DFT results

Within r2SCAN, CaF2-type NiSi2 (at 8 GPa) (remark: without LO-TO splitting) is found to have a top optical phonon of 363 cm-1.
Within r²SCAN+rVV10, BiLiO3 in #12 is found to have a volume of 12.6 Å³/atom.
Fe2MgO3 in #164 was studied in HSE06, where its largest atomic moment equals 3.48 μB, its magnetisation equals 0.00 T and its lead of parallel spins over the best other order equals -12 meV per magnetic atom.
Li3SbS4 in #31 was studied in r2SCAN, where its net moment equals 0.00 μB/atom.
β-SiC (+2.4% strain applied along the [110] axis) was studied in PET-MAD-S 1.6 (machine-learned potential), where its energy relative to the unstrained cell equals 7.387 meV/atom and its uniaxial stress, positive in tension equals 9.540 GPa.
Within a learned potential, on a structure that the potential relaxed and DFT didn't, NiK2HPO5 in #4 is found to have a volume by a learned potential, on a structure that it relaxed and DFT didn't of 14.01 Å³ per atom, a formation energy by a learned potential, on a structure that it relaxed and DFT didn't of -2.014 eV per atom and an energy above rivals by a learned potential, on a structure that it relaxed and DFT didn't of 77 meV per atom.
TiTaC in #156 was studied in PET-OMat-S (machine-learned potential), where its lowest optical phonon at the zone centre (negative if imaginary) equals 190.4 cm⁻¹.
Within r²SCAN+U, VSb2O7H in #2 is found to have an energy of formation of -1.73 eV/atom.
IrSbTe in #198 (spin-restricted) was studied in PBE, where its density equals 10.76 g/cm³ and its cohesive energy equals 4.54 eV/atom. In the lab, IrSbTe (pyrite type, P213) shows a density of 11.2 g/cm³ (298 K, ordered, X-ray density).
fluorite-type LuH2 in Fm-3m was studied in PBEsol, where its lattice constant a equals 4.958 Å, its density equals 9.645 g/cm³, its mean distance to the nearest neighbour equals 2.147 Å, its shortest distance from H to its first shell of neighbours equals 2.147 Å and its longest distance from H to its first shell of neighbours equals 2.147 Å. In the lab, it shows a = 5.033 Å (cubic fluorite-type, powder) and a density of 9.22 g/cm³ (fluorite).
MoBrF2 in Immm was studied in r²SCAN+rVV10, where its volume equals 18.3 Å³/atom.
Within GW (G₀W₀@r²SCAN), AgYO2 in #166 is found to have a calculated band gap of 4.29 eV.
Within SCAN, a (11-20)-oriented surface of MgGaAlO4 in #160 (4.8 Å thick layer) (remark: doubtful: it includes the strain energy of another functional's geometry) is found to have a surface energy of 1.03 J/m2.
Within HSE06, TlSbTe2 in #166 is found to have a calculated least direct gap of 0.32 eV.
Within DD-RSH-CAM with spin-orbit coupling, HgNa4Sb2 in #166 is found to have a calculated excess of the least direct gap over the band gap by DD-RSH-CAM of 0.26 eV.
TaLaN2Se in #99 was studied in r2SCAN, where its calculated band gap equals 0.90 eV.
Within phonons alone in r²SCAN, at 300 K, ThP in #225 is found to have a mean free path of electrons at 300 K of 8.6 nm.
Within r2SCAN, Nb3Si in #63 is found to have a net moment of 0.00 μB/atom.
Within at 0 K, r²SCAN, NaYP2O7 in P21 is found to have a largest clamped Pockels coefficient r of 1.51 pm/V, a largest clamped n³r over the permittivity along the field of 0.81 pm/V and a clamped n³r in the best direction of 6.0 pm/V.
SnHfO4 in #65 (biaxially strained by +1% in the (001) plane) was studied in LDA, where its lowest optical phonon at the zone centre (negative if imaginary) equals 119.1 cm⁻¹ and its mean electronic relative permittivity equals 4.585.
Within PBE, CoBe4B in F-43m is found to have a density of 3.93 g/cm³, an energy above competing phases of 234 meV/atom, a cohesive energy of 4.31 eV/atom and a states at Fermi level of 0.10 per eV per atom.
Ge-site Bi (Bi_Ge) in rhombohedral perovskite CsGeBr3 (1 out of 7) was studied in LDA, where its calculated widest gap near the Fermi level equals 0.391 eV and its calculated gap between filled and empty levels equals 0.000 eV.
In4K in #139 was studied in r2SCAN, where its energy of formation equals -0.25 eV/atom.
Within the Bethe-Salpeter equation (on r²SCAN's bands), Sr2As2O3Se2 in #15 (gap: HSE06) is found to have a binding energy of the lowest singlet exciton by the Bethe-Salpeter equation of 0.458 eV, a height of the first bright exciton above the lowest singlet of 0.000 meV, a total oscillator strength of the first bright exciton of 1.43 per nm³, a best-polarised oscillator strength of the first bright exciton of 4.3 per nm³ and a height of the lowest singlet exciton above the lowest triplet of 358.5 meV.